{"compound": "TaScN2", "space_group": "R3m, #160", "method": "PBEsol", "calculated band gap [eV]": 0.0}
{"compound": "T′-type Ni2La3O6", "method": "r²SCAN-L", "calculated band gap [eV]": 0.0}
{"compound": "C2H6Cd", "space_group": "P21/c, #14", "method": "HSE06", "calculated band gap [eV]": 4.8}
{"compound": "Zr2PdAuGa2", "space_group": "P3m1", "system": "P3m1 order with 50% unlike pairs", "method": "PBEsol", "calculated band gap [eV]": 0.0}
{"compound": "ZnRh6Ru", "space_group": "P4/mmm, #123", "method": "r2SCAN", "calculated band gap [eV]": 0.0}
{"compound": "MoO3", "space_group": "Cmcm, #63", "method": "GW (G0W0 from r²SCAN)", "calculated band gap [eV]": 0.7, "experiment": "MoO3 (Pnma): band gap 2.8 eV (powder, diffuse reflectance)"}
{"compound": "UMgPb2O6", "space_group": "P21/c, #14", "method": "r2SCAN", "calculated band gap [eV]": 1.5}
{"compound": "MnCsP", "space_group": "P4/nmm, #129", "method": "HSE06", "calculated band gap [eV]": 1.6}
{"compound": "BaAsO3", "space_group": "Fm-3m", "method": "HSE06", "remark": "doubtful: two programs disagree under PBEsol", "calculated band gap [eV]": 1.4}
{"compound": "Al3Ir2NiTi2Zr", "space_group": "Amm2, #38", "method": "r2SCAN", "calculated band gap [eV]": 0.0}
{"compound": "Sn2Bi2Se5", "space_group": "P-3m1, #164", "method": "HSE06", "calculated band gap [eV]": 0.7}
{"compound": "Al4P2AsSb", "space_group": "Pmm2", "method": "PBE0-1/3", "calculated band gap [eV]": 2.2}
{"compound": "C3HBrTe3", "space_group": "P21/c, #14", "system": "pressure: 4 GPa", "method": "HSEsol+SOC", "calculated band gap [eV]": 1.0}
{"compound": "Cu3Li", "space_group": "I4/mmm, #139", "method": "r²SCAN+SOC", "calculated band gap [eV]": 0.0}
{"compound": "Ruddlesden-Popper CoLa2O4", "space_group": "I4/mmm, #139", "method": "r²SCAN+U", "calculated band gap [eV]": 1.4}
{"compound": "BaAg2TiF8", "space_group": "P2/m", "method": "HSE06", "calculated band gap [eV]": 3.7}
{"compound": "NbBiO4", "space_group": "Cmc21, #36", "method": "HSE06", "calculated band gap [eV]": 3.6, "experiment": "NbBiO4 (phase not stated): band gap 3.5 eV"}
{"compound": "PaMg2Rb3Se6", "space_group": "C2/m, #12", "method": "HSE06", "calculated band gap [eV]": 2.9}
{"compound": "Ti2Ru3Ga", "space_group": "P-3m1", "method": "HSE06", "calculated band gap [eV]": 0.0}
{"compound": "HgFeCd2Te4", "space_group": "Pmm2, #25", "system": "+2.25% uniaxial deformation along [010]", "method": "AM05", "calculated band gap [eV]": 0.0}
{"compound": "CuV2", "space_group": "Fmmm, #69", "system": "+0.8% isotropic strain within the (001) plane", "method": "optB88-vdW", "calculated band gap [eV]": 0.0}
{"compound": "LiHF2", "space_group": "R-3m, #166", "method": "HSE06", "calculated band gap [eV]": 10.7}
{"compound": "Ag4Rb4BrF15", "space_group": "Cm, #8", "method": "HSE06", "calculated band gap [eV]": 2.6}
{"compound": "InGa2Al3As4BiSb", "space_group": "Cm, #8", "method": "optB86b-vdW", "calculated band gap [eV]": 0.0}
{"compound": "Tm2LaCs3Te6", "space_group": "C2/m, #12", "method": "r²SCAN+rVV10", "remark": "4f levels left out", "calculated band gap [eV]": 1.7}
{"compound": "ordered Mg0.5Hg0.5O", "space_group": "R-3m, #166", "system": "pressure: 4 GPa", "method": "HSE06", "calculated band gap [eV]": 3.1}
{"compound": "Ti3La4O12", "space_group": "P-1, #2", "method": "HSE06", "calculated band gap [eV]": 4.9, "experiment": "Ti3La4O12 (R-3): optical gap 3.9 eV (at an unstated temperature, from a diffuse-reflectance Tauc plot, on a powder)"}
{"compound": "Rh9YLa2", "space_group": "R-3m, #166", "method": "r2SCAN", "calculated band gap [eV]": 0.0}
{"compound": "Zr2V2B3", "space_group": "C2/m", "system": "on the lattice of Zr2V2C3", "method": "r2SCAN", "calculated band gap [eV]": 0.0}
{"compound": "Pt4Tc", "space_group": "I4/m, #87", "method": "r2SCAN", "calculated band gap [eV]": 0.0}
{"compound": "BaMg2F8", "space_group": "C2/m", "method": "HSE06", "calculated band gap [eV]": 4.0}
{"compound": "Ca3TeO6", "space_group": "P21/c", "method": "HSE06", "calculated band gap [eV]": 5.5}